r2SCAN+rVV10 predicts that orthorhombic HCl has a nearest-neighbour bond length d(H–Cl) of 1.31 Å. r²SCAN gives Ag4CdP12 [Pbcn] a formation energy of -0.07 eV per atom. r²SCAN gives HfMoRu [P2/m] a net magnetic moment μ of 0.00 μB per atom. HSE predicts that NaAg2CuCl6 [P1] has a calculated minimum vertical gap between the valence and conduction bands of 1.11 eV. PBE0 predicts that Cl on O's site next to N on O's site in beta-Ga2O3 [C2/m] has a (2+/1+) defect level above the top of the valence band of 1.68 eV and a (1+/0) defect level above the top of the valence band of 2.24 eV. r²SCAN gives FeNiRhIr [Pmm2] an unsigned on-site spin magnetic moment (Fe, w/ SOC) of 3.12 μ_B and an unsigned on-site spin magnetic moment (Ni, w/ SOC) of 0.88 μ_B. r²SCAN gives VNi9Al2 [P4/mmm] (remark: the magnetic order is undecided) a maximum local moment m_max of 0.23 μ_B, a magnetic polarization J of 0.07 T, a modulus of the electron spin polarization P(EF) of 75 % and an energy by which FM order is favored over the best competing order of 1 meV per magnetic atom. r²SCAN gives MnCu2Au2 [C2/m] a net magnetic moment μ of 0.85 μB per atom. r²SCAN gives CaMgCu2Ge2 [P-3m1] a magnitude of the Mg quadrupole coupling constant of 2.26 MHz, a highest nuclear quadrupole resonance frequency of magnesium of 0.679 MHz, a principal component of the electric field gradient at the copper site of 3.72 ×10²¹ V/m², an EFG asymmetry (Cu) of 0.00, a magnitude of the Cu quadrupole coupling constant of 19.8 MHz and a highest nuclear quadrupole resonance frequency of copper of 9.90 MHz. r2SCAN + SOC gives n-type carriers in SrY2GeN4 [Cmcm] a Seebeck coefficient at 900 K and a carrier concentration of 1e+18 cm⁻³ of -568 μV K⁻¹, a Seebeck coefficient at 900 K and a carrier concentration of 1e+19 cm⁻³ of -372 μV K⁻¹, a Seebeck coefficient at 900 K and a carrier concentration of 1e+20 cm⁻³ of -191 μV K⁻¹ and a Seebeck coefficient at 900 K and a carrier concentration of 1e+21 cm⁻³ of -70 μV K⁻¹. r2SCAN+U predicts that MnGaF5 [C2/c] has a largest phonon frequency in the Brillouin zone of 679 cm-1, a highest Γ-point LO phonon wavenumber of 679 cm-1, an arithmetic mean of the phonon frequencies of 274 cm-1, a θD (from mean phonon frequency) of 526 K, a width of the largest phonon bandgap of 0 cm-1 and a ZPVE of 51.0 meV/atom. HSE gives the (100) surface of PtSi [I4/mcm] (8.2 Å film) a density of states within about 0.2 eV of the Fermi energy of 0.272 states/eV per atom. Experimentally, CsSmCdSe3 (Cmcm) has a band gap of 2.45 eV (single crystal, (001) face). CAM-B3LYP gives CsSmCdSe3 [Cmcm] (based on the r²SCAN-rVV10 crystal structure) (remark: 4f levels left out) a calculated minimum vertical gap between the valence and conduction bands of 5.62 eV. r²SCAN predicts that Fe5Al6 [I4/mmm] has an average volume per atom of 12.3 Å³ per atom. r²SCAN gives FeRhPt2 [P4/mmm] a net magnetic moment μ of 1.27 μB per atom. r²SCAN predicts that LaPtAg [Cmcm] has a DOS at EF of 0.51 per eV per atom. BEEF-vdW predicts that the (110) surface of Ca2PtPd [Fm-3m] (7.3 Å film) (remark: doubtful) has a density of states within about 0.2 eV of the Fermi energy of 0.317 states/eV per atom. HSE gives FrCoF6 [P-1] a magnitude of the largest Co magnetic moment within atomic spheres of 1.68 μ_B. r2SCAN+rVV10 predicts that Tl2Sr2US6 [C2/m] has an occupation n_3p per S atom of 4.7 and a normalized first moment of the occupied S 3p projected density of states about the VBM of -1.49 eV. r2SCAN+rVV10 predicts that the (001) surface plane of RbIrSi [P4/nmm] has a vacuum work function of 1.92 eV. r²SCAN gives amorphous Fe56Co25B14Zr5 (remark: a learned potential made the glass) a density ρ of 7.664 g/cm3 and a formation energy E_f of 0.001 eV per atom. r²SCAN gives rhombohedral BiAlO3 [R3c] a bulk modulus of 133 GPa. r2SCAN+U gives LaCrSbO6 [Cc] a phonon free energy Fph(50 K) of 69 meV/atom, a phonon free energy Fph(100 K) of 67 meV/atom, a phonon free energy Fph(200 K) of 58 meV/atom, a phonon free energy Fph(298 K) of 42 meV/atom, a phonon free energy Fph(600 K) of -44 meV/atom and a phonon free energy Fph(1000 K) of -212 meV/atom. HSE06 + SOC predicts that n-type carriers in Ge3Se2S [C2/m] has a Seebeck coefficient at room temperature and a carrier concentration of 1e+18 cm⁻³ of -336 μV K⁻¹, a Seebeck coefficient at room temperature and a carrier concentration of 1e+19 cm⁻³ of -183 μV K⁻¹, a Seebeck coefficient at room temperature and a carrier concentration of 1e+20 cm⁻³ of -90 μV K⁻¹ and a Seebeck coefficient at room temperature and a carrier concentration of 1e+21 cm⁻³ of -29 μV K⁻¹. r²SCAN gives In2Ga4O9 [P-3c1] an averaged In self-IFC of 299 N/m, an averaged Ga self-IFC of 255 N/m and an averaged O self-IFC of 220 N/m. r²SCAN gives CeMgCu2 [P63/mmc] a magnitude of the Cu quadrupole coupling constant of 9.18 MHz and a highest nuclear quadrupole resonance frequency of copper of 4.61 MHz. r²SCAN gives Ca5(BO3)3F [Cm] a C11 of 161 GPa, a C12 of 66.1 GPa, a C13 of 76.4 GPa, a C22 of 162 GPa, a C23 of 55.9 GPa and a C33 of 147 GPa. GGA-PBEsol gives Nb4Al3 [I4/mmm] an average volume per atom of 17.0 Å³ per atom. r²SCAN gives the (112) surface plane of MnFePd6 [P4/mmm] a surface energy per unit area of 1.60 J m⁻². r²SCAN gives Nb8Ir [Fmmm] an average Nb Bader charge of 0.24 e and an average Ir Bader charge of -1.94 e. Experimentally, unstrained RbYS2 (R-3m) has a volume of 26.95 Å³/atom (302 K, diffraction). PET-OMat-S (machine-learned potential) predicts that RbYS2 [P63/mmc] ((10-10) plane strained biaxially by +1.5%) has an average volume per atom of 28.2 Å³ per atom. PET-MAD-S 1.6 (machine-learned potential) predicts that GeSi5C5Sn [P3m1] ((0001) plane strained biaxially by +0.8%) has a frequency of the lowest Γ-point optical mode (negative values denote imaginary frequencies) of 80.96 cm-1.